Calculated properties

CaFe4P12 (Im-3)
functional: DFT-r2SCAN
magnetic moment per atom: 0.1 μB/atom

beta-sodium ferrite
functional: rev-vdW-DF2
remark: in its own antiferromagnetic order
magnetic moment per atom: 0.0 μB/atom
observed: NaFeO2 (R-3m): saturation moment per atom 1.25 μB (in a saturating field, pulsed-field magnetization to 25 T)

Ti2Ag4Ni2B (I4/mmm)
functional: r2SCAN+rVV10
magnetic moment per atom: 0.5 μB/atom

dimanganese phosphide (P4/nmm), in the unit cell of Mn2As
functional: DFT-HSE06
magnetic moment per atom: 3.0 μB/atom

Cr47FeC48 (P-62m)
functional: DFT-r2SCAN
magnetic moment per atom: 0.0 μB/atom

SrCrTcO6 (P312)
functional: DFT-r2SCAN
magnetic moment per atom: 0.3 μB/atom

Co3Pt4Cu5 (P3m1), uniaxial [11-20] strain of +0.75%
functional: DFT-HSE06
magnetic moment per atom: 0.6 μB/atom

Y8NiIn3 (P63mc)
functional: DFT-r2SCAN
magnetic moment per atom: 0.0 μB/atom

BaSi4O9 (P-6c2)
functional: DFT-r2SCAN
magnetic moment per atom: 0.0 μB/atom

L12 CoPt3, uniaxial [001] strain of -0.5%
functional: LDA+SOC
magnetic moment per atom: 0.6 μB/atom
observed: unstrained Co0.25Pt0.75 (Pm-3m): saturation moment per atom 0.61 μB

NbVO4 (Pbcn)
functional: DFT-r2SCAN
remark: the magnetic order is undecided
magnetic moment per atom: 0.0 μB/atom

iron monoboride (Pnma), ferromagnetic (010) sheets with alternating magnetization
functional: DFT-PBEsol
magnetic moment per atom: 0.0 μB/atom
observed: FeB (Pnma): saturation moment per atom 0.56 μB (extrapolated to 0 K)

TiNbFe4 (P-3m1)
functional: DFT-PBEsol
remark: the magnetic order is undecided
magnetic moment per atom: 0.0 μB/atom

U3Pd3Sb4 (I-43d)
functional: DFT-r2SCAN
magnetic moment per atom: 0.0 μB/atom

Cu3As2O8 (P-1)
functional: DFT-r2SCAN
remark: not the ground state
magnetic moment per atom: 0.2 μB/atom

NiCoS2 (R-3m)
functional: SCAN
magnetic moment per atom: 0.2 μB/atom

vanadium diselenide (R3m), at a pressure of 2 GPa
functional: rVV10
magnetic moment per atom: 0.3 μB/atom

AgRuTeO6 (P-31c)
functional: DFT-r2SCAN
magnetic moment per atom: 0.0 μB/atom

rhodochrosite (MnCO3) (R-3c), +1% uniaxial strain along [0001]
functional: DFT (LDA)
magnetic moment per atom: 0.0 μB/atom

orthorhombic diiron phosphide
functional: DFT-r2SCAN
magnetic moment per atom: 1.0 μB/atom
observed: Fe2P (P-62m): saturation moment per atom 0.98 μB (single crystal, 4.2 K, magnetization along the principal axes)

SrHgTe2 (I4/mcm)
functional: r2SCAN+rVV10
magnetic moment per atom: 0.0 μB/atom

La2FeTiSiN3 (P21/m)
functional: DFT-r2SCAN
magnetic moment per atom: 0.0 μB/atom

KCuPuBr5 (C2/c)
functional: r2SCAN+rVV10
magnetic moment per atom: 0.6 μB/atom

EuMg2Ge2 (I4/mmm)
functional: DFT-HSE06
magnetic moment per atom: 1.4 μB/atom